Simulation summary

At the hybrid DFT (HSE06) level, natrotantite (Na2O11Ta4) shows a high-frequency relative permittivity of 4.41, a refractive index n of 2.10, a refractive index anisotropy (Δn) of 0.057, a R (below Eg) of 0.126 and an electronic dipole polarizability of 25.9 Å³ per formula unit. According to HSE06, on the structure from r²SCAN+U, NaO7V3 (space group C2, No. 5) has a high-frequency relative permittivity of 4.39. At the r²SCAN and r²SCAN+rVV10 level, Se4TaTl3 (space group I-43m, No. 217) shows a high-frequency relative permittivity of 7.24, a phonon contribution to the static permittivity of 10.4, a refractive index n of 2.69, a refractive index anisotropy (Δn) of 0.000, a R (below Eg) of 0.210 and an electronic dipole polarizability of 39.3 Å³ per formula unit. According to hybrid DFT (HSE06), GeP4Si2 (space group P-42m, No. 111) has a high-frequency relative permittivity of 11.7, a refractive index n of 3.42, a refractive index anisotropy (Δn) of 0.110, a R (below Eg) of 0.300 and an electronic dipole polarizability of 25.2 Å³ per formula unit. At the r²SCAN+rVV10 and HSE06 level, Cu4Ge3O12Si (space group Pmm2, No. 25) shows a high-frequency relative permittivity of 3.37, a phonon contribution to the static permittivity of 3.12, a refractive index n of 1.84, a refractive index anisotropy (Δn) of 0.141, a R (below Eg) of 0.087 and an electronic dipole polarizability of 24.4 Å³ per formula unit. According to r²SCAN and r²SCAN+rVV10, Al2MgSe2Te2 (space group C2, No. 5) has a high-frequency relative permittivity of 5.69, a phonon contribution to the static permittivity of 2.40, a refractive index n of 2.39, a refractive index anisotropy (Δn) of 0.017, a R (below Eg) of 0.168 and an electronic dipole polarizability of 29.2 Å³ per formula unit. At the hybrid DFT (HSE06) level, Ag2GeMgS4 (space group Pmn2_1, No. 31) shows a high-frequency relative permittivity of 5.20, a refractive index n of 2.28, a refractive index anisotropy (Δn) of 0.096, a R (below Eg) of 0.152 and an electronic dipole polarizability of 24.9 Å³ per formula unit. At the hybrid DFT (HSE06) level, AlF6InSr (space group P312, No. 149) shows a high-frequency relative permittivity of 2.24, a refractive index n of 1.50, a refractive index anisotropy (Δn) of 0.017, a R (below Eg) of 0.040 and an electronic dipole polarizability of 11.1 Å³ per formula unit. As measured, Cl4Cs2O2U (C2/m) has a refractive index of 1.695 (at 589 nm, greatest principal value). According to hybrid DFT (HSE06), Cl4Cs2O2U (space group C2/m, No. 12) has a high-frequency relative permittivity of 2.77, a refractive index n of 1.66, a refractive index anisotropy (Δn) of 0.088, a R (below Eg) of 0.062 and an electronic dipole polarizability of 22.6 Å³ per formula unit. At the hybrid DFT (HSE06) level, GaO6TaTi (space group P4_2nm, No. 102) shows a high-frequency relative permittivity of 4.95, a frequency of the lowest-lying optic mode at the zone centre of -19 cm^-1 and a highest zone-centre vibrational frequency including the LO shift of 862 cm^-1. According to r²SCAN and HSE06, CuU3O10 (space group P-1) has a high-frequency relative permittivity of 4.26, a phonon contribution to the static permittivity of 8.57, a refractive index n of 2.06, a refractive index anisotropy (Δn) of 0.186, a R (below Eg) of 0.121 and an electronic dipole polarizability of 25.6 Å³ per formula unit. At the r²SCAN+U and HSE06 level, Ge2MgMnO6 (space group C2/c, No. 15) shows a high-frequency relative permittivity of 3.32, a phonon contribution to the static permittivity of 5.60, a refractive index n of 1.82, a refractive index anisotropy (Δn) of 0.041, a R (below Eg) of 0.085 and an electronic dipole polarizability of 11.9 Å³ per formula unit. Experimentally, LaO3Sc (Pnma) has a refractive index of 2.11 (film, ellipsometry at 400 nm). At the DFT (r2SCAN) level, LaO3Sc (space group R-3c, No. 167) (remark: has imaginary modes) shows a high-frequency relative permittivity of 4.67, a refractive index n of 2.16, a refractive index anisotropy (Δn) of 0.099, a R (below Eg) of 0.135, an electronic dipole polarizability of 8.73 Å³ per formula unit and a max. polar LO freq. of 675 cm^-1. Experiment gives Br5KPb2 (monoclinic, P21/c) a refractive index of 2.247 (at 630 nm, greatest principal value). At the r²SCAN and r²SCAN+rVV10 level, Br5KPb2 (space group I4/mcm, No. 140) shows a high-frequency relative permittivity of 4.62, a phonon contribution to the static permittivity of 23.8, a refractive index n of 2.15, a refractive index anisotropy (Δn) of 0.243, a R (below Eg) of 0.133 and an electronic dipole polarizability of 32.2 Å³ per formula unit. At the r²SCAN+U and HSE06 level, BiF6Mo (space group R-3, No. 148) shows a high-frequency relative permittivity of 2.66, a phonon contribution to the static permittivity of 5.36, a refractive index n of 1.63, a refractive index anisotropy (Δn) of 0.048, a R (below Eg) of 0.058 and an electronic dipole polarizability of 11.0 Å³ per formula unit. At the hybrid DFT (HSE06) level, F5Ir (space group C2/c, No. 15) shows a high-frequency relative permittivity of 3.06, a refractive index n of 1.75, a refractive index anisotropy (Δn) of 0.200, a R (below Eg) of 0.074 and an electronic dipole polarizability of 7.34 Å³ per formula unit. In experiments on FeCO3 (siderite, R-3c), the refractive index is 1.79 (at 589 nm, mean of principal indices) and the size of the birefringence is 0.242 (at 589 nm, uniaxial negative). According to r²SCAN+U and HSE06, FeCO3 (space group C2/c) has a high-frequency relative permittivity of 3.19, a phonon contribution to the static permittivity of 4.45, a refractive index n of 1.79, a refractive index anisotropy (Δn) of 0.232, a R (below Eg) of 0.080 and an electronic dipole polarizability of 4.94 Å³ per formula unit. In the lab, O4PbW (I41/a) shows an electronic permittivity of 4.3 (single crystal, in the basal plane, 293 K, infrared reflectivity oscillator fit). According to BLYP, scheelite-type O4PbW has a high-frequency relative permittivity of 4.55. According to r²SCAN and PBEsol+U, Cu2Fe2O5Se2Sr3 (space group I4/mmm, No. 139) has a high-frequency relative permittivity of 7.77, a phonon contribution to the static permittivity of 16.6, a refractive index n of 2.79, a refractive index anisotropy (Δn) of 0.028, a R (below Eg) of 0.223 and an electronic dipole polarizability of 34.9 Å³ per formula unit. At the r²SCAN+U and HSE06 level, CrK3O4 (space group Fmm2, No. 42) shows a high-frequency relative permittivity of 2.73, a phonon contribution to the static permittivity of 5.72, a refractive index n of 1.65, a refractive index anisotropy (Δn) of 0.024, a R (below Eg) of 0.060 and an electronic dipole polarizability of 12.0 Å³ per formula unit. According to hybrid DFT (HSE06), CaCoF5 (space group C2/c, No. 15) has a high-frequency relative permittivity of 2.26, a refractive index n of 1.50, a refractive index anisotropy (Δn) of 0.059, a R (below Eg) of 0.040 and an electronic dipole polarizability of 7.03 Å³ per formula unit. At the r²SCAN and r²SCAN+rVV10 level, BaSb2O4 (space group C2/m) shows a high-frequency relative permittivity of 3.73, a phonon contribution to the static permittivity of 22.0, a refractive index n of 1.93, a refractive index anisotropy (Δn) of 0.233, a R (below Eg) of 0.101 and an electronic dipole polarizability of 16.4 Å³ per formula unit. According to DFT (r2SCAN), GaLaOSe2 (space group Pca2_1, No. 29) has a high-frequency relative permittivity of 6.30, a phonon contribution to the static permittivity of 9.36, a refractive index n of 2.51, a refractive index anisotropy (Δn) of 0.088, a R (below Eg) of 0.185 and an electronic dipole polarizability of 16.8 Å³ per formula unit. According to hybrid DFT (HSE06), B3CsGeO7 (space group Pna2_1, No. 33) has a high-frequency relative permittivity of 2.46, a refractive index n of 1.57, a refractive index anisotropy (Δn) of 0.043, a R (below Eg) of 0.049 and an electronic dipole polarizability of 12.9 Å³ per formula unit.